We ran HSE06 with spin-orbit coupling on AgPb2SeI3 (P3m1) and found that its bandgap calculated using HSE06 with SOC is 1.08 eV, its HSE06 spin splitting at the valence band maximum is 0.000 meV, its α_R (VBM, HSE06) is 0.00 eV Å, its conduction-band-edge spin splitting calculated with HSE06 is 6 meV, its CBM Rashba splitting coefficient calculated with HSE06 is 0.28 eV Å and its single-axis share of the spin texture at the conduction band minimum in HSE06 is 50 %.
We ran r²SCAN, of the electrons alone on CsTlTe₂ (I-4m2) and found that its refractive index anisotropy (Δn) is 0.116 and its refractive index is 2.875.
When C11b TaNi₂ is calculated with GGA-PBEsol (remark: without LO-TO splitting), the maximum zone-center phonon frequency (no LO-TO splitting) is 257 1/cm.
When K₂LiNbO₄ (Amm2) is calculated with r²SCAN (remark: without LO-TO splitting), the maximum zone-center phonon frequency (no LO-TO splitting) is 821 1/cm.
We ran GGA-PBEsol on AlB2-type ZrB₂ ((11-20) biaxial strain, ε = -2.4%) and found that its lattice constant a is 3.105 angstrom, its unit-cell edge length c is 3.422 angstrom, its D_calc is 6.455 g/cc, its nearest-neighbor distance averaged over all atoms is 2.006 angstrom, its shortest center-to-vertex distance in the B coordination polyhedron is 1.775 angstrom and its longest B–neighbour distance in the first coordination sphere is 1.823 angstrom. Experiment gives unstrained ZrB2 (P6/mmm) a = 3.17, c = 3.53 Å and a density of 6.08 g/cm³.
We ran r²SCAN+U on Li₂AlCrO₄ (Pc) and found that its largest atom-resolved magnetic moment is 2.37 μ_B, its saturation magnetization is 0.00 T and its ferromagnetic stabilization energy relative to the lowest competing magnetic order is -95 meV per magnetic atom.
We ran r²SCAN+rVV10 on Sn₂P₂S₆ (Cm) and found that its calculated min. direct gap is 2.21 eV.
We ran GFN1-xTB (tight binding) on rock-salt TiC (Fm-3m) and found that its average volume per atom is 10 Å3/atom. When it is measured, the volume is 10.13 Å³/atom (diffraction).
We ran Boltzmann equation in r²SCAN on NaZn₂InS₄ (R-3m) (temperature: 300) and found that its BTE-calculated mean phonon thermal conductivity κ_ph at 300 K using the r²SCAN functional is 4.82 W/(m K), its average phonon linewidth-to-frequency ratio at 300 K from the Boltzmann transport equation with r2SCAN is 2.2 % and its proportion of κ_L due to wave-like phonon tunnelling at 300 K (Boltzmann equation, r2SCAN) is 4 %.
When NaEuTiO₄ (Cmcm) is calculated with r²SCAN, the average volume per atom is 15 Å3/atom.
We ran HSEsol on 2H-SnS₂ (P-3m1) ((0001) biaxial strain, ε = +1%) and found that its calculated smallest direct gap is 2.306 eV. Experimentally, unstrained SnS2 (P-3m1) has a smallest direct gap of 2.88 eV (optical measurement).
When c-BP (at 8 gigapascals) is calculated with PBE+D4, the calculated smallest direct gap is 3.542 eV. When BP (F-43m) is measured, the smallest direct gap is 4.25 eV (film, photo- and electroreflectance).
We ran r²SCAN+rVV10 on Li₂TiCl₆ (P-31m) and found that its pressure coefficient of the mean refractive index is 25.50 10⁻³ per GPa, its max. stress optical coefficient (SOC) is 11.25 per TPa, its highest AO figure of merit for longitudinal acoustic waves is 17.93 10⁻¹⁵ s³/kg and its maximum Brillouin figure of merit n⁷p²/(ρv) is 951 10⁻⁹ m² s/kg.
We ran r²SCAN+rVV10 on KNaAu2Se2 (P21/m) and found that its magnetization M is 0.0 μ_B/atom.
When Cs₂AuSbCl₆ (Fm-3m) is calculated with GGA-PBEsol, the average volume per atom is 29 Å3/atom.
We ran HSE06@PBE on NaNO2 (Imm2) (+1% biaxial strain in the (010) plane) and found that its calculated smallest direct gap is 4.546 eV. Experimentally, unstrained NaNO2 (Imm2) has an optical gap of 3.14 eV (single crystal, 298 K, approximate, optical absorption edge).